formula; space group; system; measured; functional; remark; ω_max(Γ) [cm-1]
trigonal Pt2Ge3; No. 164; -; -; PBEsol; without LO-TO splitting; 200
PbTiO3; Cmcm; -; PbTiO3 (tetragonal, P4mm): highest zone-centre phonon 794 cm⁻¹ (single crystal, A1(LO3) mode, Raman); HSE06; without LO-TO splitting; 831
tetragonal BaYS2F; No. 123; -; -; r²SCAN+rVV10; without LO-TO splitting; 464
rhombohedral Mg2Ni3As; No. 166; -; -; MACE-MPA-0 (machine-learned potential); without LO-TO splitting; 299
monoclinic SrSbO2F; No. 11; -; -; r2SCAN; without LO-TO splitting; 708
trigonal ZnHgSe2; No. 156; -; -; SevenNet-l3i5+D3(BJ) (machine-learned potential); without LO-TO splitting; 208
tetragonal GdCr4C4; No. 87; -; -; SevenNet-0 (machine-learned potential); without LO-TO splitting; 654
monoclinic K3VO3S; No. 11; -; -; r2SCAN; without LO-TO splitting; 878
Ag3P2O7; Imma; -; -; PBEsol+U; without LO-TO splitting; 1110
cubic Sm2MnGa6; No. 225; -; -; r2SCAN; without LO-TO splitting; 253
tetragonal Zn3BeN2O; No. 123; -; -; MACE-MPA-0 (machine-learned potential); without LO-TO splitting; 1209
trigonal SrPbSO6; No. 149; -; -; LDA; without LO-TO splitting; 722
rhombohedral Sb; -; -0.5% (11-20) biaxial strain; Sb (R-3m): highest zone-centre phonon 150 cm⁻¹ (at room temperature, by Raman spectroscopy, on crystalline antimony of 99.999% purity); HSE06; without LO-TO splitting; 167
monoclinic Sc4SbTe4; No. 12; uniaxially strained by -1% along [001]; -; PET-MAD-S 1.6 (machine-learned potential); without LO-TO splitting; 223
C2H10CdCl4N2; P21/c; -; -; r²SCAN+rVV10; without LO-TO splitting; 3211
orthorhombic MgZnHg2SeTe3; No. 25; -; -; HSE06; without LO-TO splitting; 255
monoclinic MgHgZn3S3Te2; No. 8; -; -; HSE06; without LO-TO splitting; 335
cubic ZrRu2Si; No. 225; at p = 1.5 GPa; -; r2SCAN; without LO-TO splitting; 264
rhombohedral Sn2Ge3SSe4; No. 160; -; -; MACE-MPA-0 (machine-learned potential); without LO-TO splitting; 225
rhombohedral Cs3Rb2AgSb2; No. 166; -; -; SevenNet-0+D3(BJ) (machine-learned potential); without LO-TO splitting; 172
monoclinic ZnCd2Al3Bi3S3; No. 8; -; -; PBEsol; without LO-TO splitting; 394
orthorhombic HfZrO2Se2; No. 25; at p = 2 GPa; -; PBEsol; without LO-TO splitting; 500
hexagonal HfSiC2; No. 186; at p = 10 GPa; -; PBEsol; without LO-TO splitting; 887
Sc5Ge4; Pnma; -; -; r2SCAN; without LO-TO splitting; 279
tetragonal Cs2SbOF5; No. 107; -; -; r2SCAN; without LO-TO splitting; 794
Sr2AuIn3; Cm; -; -; PBEsol; without LO-TO splitting; 150
tetragonal YZnAsO; No. 129; -; -; r2SCAN; without LO-TO splitting; 507
trigonal Sr3Al2TiO9; No. 164; -; -; r2SCAN; without LO-TO splitting; 759
tetragonal WS; No. 109; keeping the NbS lattice; -; HSE06; without LO-TO splitting; 366
AgIn2PS2; I-4m2; -; -; PBEsol; without LO-TO splitting; 322
monoclinic Y4S4TeSe; No. 12; -; -; HSE06; without LO-TO splitting; 321
tetragonal CdZn4STe4; No. 82; -; -; MACE-MPA-0 (machine-learned potential); without LO-TO splitting; 253